Computed values

Compound & Symmetry & Case & Theory & Remark & Result & experimental value \\
\hline
triclinic CuIrGe24Si32P6 & P1, triclinic & - & r²SCAN & - & compression modulus 86 GPa & - \\
La6MnBi2 & P-62m & - & r²SCAN+rVV10 & - & average QTAIM atomic volume of La 30.2 Å³; average QTAIM atomic volume of Mn 33.7 Å³; average QTAIM atomic volume of Bi 44.5 Å³ & - \\
orthorhombic Zn2Ca2AsS2Cl & Imm2, orthorhombic & - & GGA-PBEsol & - & formation energy from the elements -1.14 eV atom⁻¹ & - \\
cubic Au6Sr2Ge & Fm-3m, cubic & - & PET-MAD-S 1.6 (machine-learned potential) & - & G_Hill 6.00 GPa; isotropic Young's modulus in the Voigt–Reuss–Hill (VRH) scheme 17.53 GPa; c11 107.0 GPa; c12 56.12 GPa; c44 0.82 GPa; Poisson's ratio (Hill) 0.460 & - \\
Ir2MnSn & P4/mmm & - & r²SCAN & - & compression modulus 213 GPa & - \\
orthorhombic GaBa5LiN3F5 & Pnma, orthorhombic & - & r²SCAN & - & E(VB) − E(VB−1) 0.00 eV & - \\
Ti3SiC2 deposited on CdSe(0001) & - & - & r²SCAN with HSE06 band edges & this method failed a lab check: a barrier's change between two contacts on one III–V crystal; this method failed a lab check: a barrier's change between two nitrides or other such compounds on Si or Ge & electron Schottky barrier -0.29 eV; hole Schottky barrier 1.70 eV & - \\
orthorhombic RuLaSb3 & Pbcm, orthorhombic & 99Ru Mössbauer effect & r²SCAN+rVV10 & - & ruthenium isomer shift referenced to metallic ruthenium -0.63 mm/s; quadrupolar coupling constant at the Ru nucleus 0.16 mm/s; ruthenium electric field gradient (Vzz) 2.08 ×10²¹ V/m²; ηQ(Ru) 0.64 & - \\
orthorhombic CaLiK2Br5 & Cmc21, orthorhombic & - & r²SCAN+rVV10 & - & mh* along a 2.4 mₑ; hole effective mass along c 4.9 mₑ; hole effective mass along b 40 mₑ & - \\
BiGaO4 & Cmmm & - & r²SCAN & - & elastic stiffness C11 435 GPa; elastic stiffness C12 8.4 GPa; elastic stiffness C13 90.2 GPa; elastic stiffness C22 304 GPa; elastic stiffness C23 181 GPa; elastic stiffness C33 361 GPa & - \\
tetragonal InIrRhTi & I-4m2, tetragonal & - & r²SCAN & - & mean Bader effective charge QB of Ti 1.56 e; mean Bader effective charge QB of Rh -0.80 e; mean Bader effective charge QB of Ir -1.35 e; mean Bader effective charge QB of In 0.60 e & - \\
hexagonal Sn2Zn2ScY & P63/mmc, hexagonal & - & r²SCAN & - & compression modulus 73 GPa & - \\
tetragonal ordered Cd0.5Zn0.5Te & P-4m2, tetragonal & - & r²SCAN+rVV10 & - & rms vibrational amplitude of cadmium along a single axis at T = 0 K 0.047 Å; rms vibrational amplitude of zinc along a single axis at T = 0 K 0.052 Å; rms vibrational amplitude of tellurium along a single axis at T = 0 K 0.041 Å & - \\
trigonal W2Mg3H18 & P-3, trigonal & - & r²SCANh & - & ΔE for H2 release 0.17 eV per molecule; first-step weight loss due to H2 release 2.64 % & - \\
orthorhombic In5As3S3 & Pmm2, orthorhombic & - & r²SCAN+rVV10 & - & E_hull 55 meV/atom; cohesive energy Ec 3.37 eV atom⁻¹; mass per unit volume 4.83 g/cm3 & - \\
orthorhombic BiTeBr & Pmmn, orthorhombic & - & r²SCAN+rVV10 & - & compression modulus 23 GPa & BiTeBr (ordered layered BiTeI-type, P3m1): bulk modulus 22 GPa (powder, 300 K, high-pressure X-ray diffraction) \\
monoclinic MgTiO4B & P21/c, monoclinic & - & r²SCAN+U & - & largest sphere-integrated spin magnetisation 0.69 μ_B; energy of the most stable non-altermagnetic spin configuration with respect to the most stable altermagnetic one -5.0 meV per magnetic atom & - \\
tetragonal Pd12Mg3Te & P4/mmm, tetragonal & - & r²SCAN & - & perceptual lightness L* 82; a* value 0.00; CIELAB b* 0.00; chroma (C*ab) 0.00 & - \\
FeO & P42/mmc & - & r²SCAN+U & - & largest altermagnetic splitting between spin-up and spin-down bands 1.90 eV; average altermagnetic (AM) splitting of opposite-spin bands 0.632 eV; altermagnetic (AM) stabilisation energy ΔE = min(E_non-AM) − min(EAM) 3.4 meV per magnetic atom & - \\
TaNbCo6 & P4/mmm & 1 + 1 superlattice & PET-OMat-S (machine-learned potential) & - & compression modulus 212 GPa & - \\
tetragonal Sr2BaSbN & P4/mmm, tetragonal & - & r²SCAN+rVV10 & - & interband contribution to ε2 at 3 eV 7.1; interband contribution to ε2 at 5 eV 6.0 & - \\
HfS2 & R-3m & - & r²SCAN+rVV10 and r²SCAN & - & average longitudinal optical (LO) phonon energy 36 meV & - \\
hexagonal MnTiAs & P-62m, hexagonal & 120-degree spin ordering & LDA & doubtful: the average over energy may be far from the value at the Fermi level itself, and can even change the other way & average DOS within approximately ±0.2 eV of the Fermi level 0.595 states/eV per atom & - \\
rhombohedral PuInNa2I6 & R3, rhombohedral & - & r²SCAN+rVV10 & - & magnetic moment at the Pu site 4.94 μ_B & - \\